DFT results

At the r²SCAN+U level, olivine MgFeSiO4 (remark: without LO-TO splitting) shows a top optical phonon of 982 cm⁻¹.

According to DFT-r2SCAN, iron thiochromite (C2/m, monoclinic) (-2.4% biaxial strain in the (001) plane) (remark: without LO-TO splitting) has a top optical phonon of 459 cm⁻¹. Experimentally, unstrained FeCr2S4 (cubic spinel, Fd-3m) has a highest zone-centre phonon of 380 cm⁻¹ (single crystal, FIR reflectivity).

According to PET-OMAD-S+D3(BJ) (machine-learned potential), ordered Mg0.4Hg0.6Se0.2S0.2Te0.6 (C222_1, orthorhombic) (remark: without LO-TO splitting) has a top optical phonon of 296 cm⁻¹.

According to DFT-r2SCAN, Ca2MgO3 (Immm, orthorhombic) (remark: has imaginary modes; without LO-TO splitting) has a top optical phonon of 480 cm⁻¹.

At the DFT-r2SCAN level, BaNp(PO4)2 (C2/c) (remark: without LO-TO splitting) shows a top optical phonon of 1093 cm⁻¹.

According to DFT-r2SCAN, Ca3ZnAl4O10 (Pca2_1, orthorhombic) (remark: without LO-TO splitting) has a top optical phonon of 937 cm⁻¹.

According to DFT-r2SCAN, SrCu2SiS3Se (P1) (+0.8% biaxial strain in the (001) plane) (remark: without LO-TO splitting) has a top optical phonon of 507 cm⁻¹.

At the DFT-r2SCAN level, BaBi2Al4O12 (I4/m) (remark: without LO-TO splitting) shows a top optical phonon of 763 cm⁻¹.

At the DFT-r2SCAN level, CrB3 (R-3m, rhombohedral) (remark: without LO-TO splitting) shows a top optical phonon of 1009 cm⁻¹.

At the DFT-PBEsol level, NaLaTiO4 (P4/nmm, tetragonal) (remark: without LO-TO splitting) shows a top optical phonon of 893 cm⁻¹.

According to PBEsol+D4, aluminium arsenide (+2% biaxial strain in the (111) plane) (remark: without LO-TO splitting) has a top optical phonon of 353 cm⁻¹. When unstrained AlAs (zinc blende, F-43m) is measured, the highest zone-centre phonon is 363 cm⁻¹ (Raman).

At the DFT-PBEsol level, RhAg8 (I4/mmm, tetragonal) (remark: without LO-TO splitting) shows a top optical phonon of 171 cm⁻¹.

According to DFT-PBEsol, InB4P5 (R3m) (remark: without LO-TO splitting) has a top optical phonon of 799 cm⁻¹.

According to DFT-r2SCAN, silver indium disulfide (R-3m, rhombohedral) (remark: without LO-TO splitting) has a top optical phonon of 279 cm⁻¹.

According to DFT-HSE06, AgTeF6 (Fm-3m, cubic) (+2.4% biaxial strain in the (111) plane) (remark: without LO-TO splitting) has a top optical phonon of 496 cm⁻¹.

At the DFT-r2SCAN level, ordered Sc0.5In0.25Ga0.25N (R3m, rhombohedral) (remark: without LO-TO splitting) shows a top optical phonon of 655 cm⁻¹.